Computed values

We ran rev-vdW-DF2 on Mo6O20Zr in C2/m and found that its enthalpy of formation is -2.20 eV atom⁻¹.
When Ge4PbSn7 in P3m1 is calculated with OFR2 (remark: doubtful: it includes the strain energy of another functional's geometry), the enthalpy of formation is 0.07 eV atom⁻¹.
We ran r²SCAN+rVV10 on Sb3ScSr3 in P21/c and found that its enthalpy of formation is -1.22 eV atom⁻¹.
We ran r²SCAN on YSc6Zr3 in P21/m and found that its enthalpy of formation is 0.11 eV atom⁻¹.
We ran r²SCAN on Hf3Zn in Pm-3m and found that its enthalpy of formation is -0.06 eV atom⁻¹.
When AlCaO5Ta in C2/c is calculated with HSE, the enthalpy of formation is -3.16 eV atom⁻¹.
When Pd3Sc2Y in P4/mmm is calculated with MACE-MPA-0 (machine-learned potential), the enthalpy of formation is -0.89 eV atom⁻¹.
We ran r²SCAN on AgBiF5 in C2/c and found that its enthalpy of formation is -1.94 eV atom⁻¹.
When ordered Mo3Sn0.5Si0.5 in P4/mmm is calculated with PET-OMAD-S (machine-learned potential), the enthalpy of formation is 0.10 eV atom⁻¹.
When HfMg4N8Nb3 in R-3m is calculated with r²SCAN, the enthalpy of formation is -1.32 eV atom⁻¹.
When Al5As2InP4 in P3m1 is calculated with r²SCAN, the enthalpy of formation is -0.63 eV atom⁻¹.
We ran HSEsol on cubic Laves phase GdIr2 and found that its enthalpy of formation is -0.82 eV atom⁻¹. Measurements on it find a formation enthalpy of -210 kJ/mol (powder, direct synthesis calorimetry).
When CCrLa in P4/nmm is calculated with r²SCAN+rVV10, the enthalpy of formation is -0.14 eV atom⁻¹.
We ran r²SCAN on Pd3Sc2Zn4 in C2/m and found that its enthalpy of formation is -0.61 eV atom⁻¹.
We ran LDA on Sc2Y in P6/mmm and found that its enthalpy of formation is 0.06 eV atom⁻¹.
When LuPO4 (lutetium phosphate) in I41/a is calculated with r²SCAN, the enthalpy of formation is -3.18 eV atom⁻¹. Experimentally, LuPO4 (I41/amd) has a formation enthalpy of -1956 kJ/mol (powder, 298.15 K, oxide-melt solution calorimetry).
When BaSSe2 in P-421m is calculated with r²SCAN, the enthalpy of formation is -1.21 eV atom⁻¹.
When RbBa3BiO6 in R-3c is calculated with r²SCAN, the enthalpy of formation is -2.20 eV atom⁻¹.
When L12 Ni3Sn in Pm-3m is calculated with r²SCAN, the enthalpy of formation is -0.13 eV atom⁻¹. When Ni3Sn (LT, P63/mmc) is measured, the formation enthalpy is -93.8 kJ/mol (298 K).
We ran r²SCAN+U+rVV10 on B4Fe3O16Pb4Sc in P-1 and found that its enthalpy of formation is -2.17 eV atom⁻¹.
When Ba2Pd3 in R-3m is calculated with r²SCAN, the enthalpy of formation is -0.49 eV atom⁻¹.
When Te2YZn in Amm2 is calculated with r²SCAN+rVV10, the enthalpy of formation is -1.08 eV atom⁻¹.
We ran HSE on BiFeO3 (bismuth ferrite) in Cc and found that its enthalpy of formation is -1.43 eV atom⁻¹.
We ran r²SCAN+D3(BJ) on C6H6FNO in P21 and found that its enthalpy of formation is -0.32 eV atom⁻¹.